First-principles data

formula & space group & functional & result & expt. \\
\hline
lutetium nickel borocarbide & I4/mmm, No. 139 & DFT (PBEsol) & D$_{calc}$ 8.802 g/cm^3; mean nearest-neighbour (NN) spacing 1.833 Å; cell length a 3.428 Å; c-axis lattice parameter 10.47 Å; average Lu-site bond length (4 nearest neighbors) 2.424 Å & a = 3.464, c = 10.631 Å (diffraction) \\
BaHgC$_2$O$_6$ & P2$_1$/c, No. 14 & r2SCAN meta-GGA & D$_{calc}$ 4.83 g/cm^3; atomisation energy per atom 5.21 eV atom⁻¹ & - \\
thorium oxysulfide & P4/nmm, No. 129 & r2SCAN meta-GGA & D$_{calc}$ 8.68 g/cm^3; formation energy with respect to competing phases -103 meV atom⁻¹; atomisation energy per atom 7.27 eV atom⁻¹ & density = 8.78 g/cm³ (PbFCl type, X-ray density) \\
SmTlO$_2$ & R$\bar{3}$m, No. 166 & r²SCAN+rVV10 & D$_{calc}$ 9.09 g/cm^3; formation energy with respect to competing phases 96 meV atom⁻¹ & - \\
Nb$_3$K$_3$RbSbO$_{12}$ & Cm, No. 8 & r2SCAN meta-GGA & D$_{calc}$ 5.14 g/cm^3; formation energy with respect to competing phases 22 meV atom⁻¹; atomisation energy per atom 5.46 eV atom⁻¹ & - \\
SmOs$_3$B$_2$ & P6/mmm & r2SCAN meta-GGA & D$_{calc}$ 15.21 g/cm^3; formation energy with respect to competing phases 100 meV atom⁻¹; D(E$_F$) 0.45 per eV per atom & - \\
Ga$_6$MnLu$_2$ & Fm$\bar{3}$m, No. 225 & DFT (PBE) & D$_{calc}$ 8.39 g/cm^3; formation energy with respect to competing phases 11 meV atom⁻¹; atomisation energy per atom 3.53 eV atom⁻¹; D(E$_F$) 0.28 per eV per atom & - \\
In$_2$NiGd & Cmcm, No. 63 & r2SCAN meta-GGA & D$_{calc}$ 8.86 g/cm^3; formation energy with respect to competing phases -22 meV atom⁻¹; atomisation energy per atom 3.87 eV atom⁻¹; D(E$_F$) 0.43 per eV per atom & - \\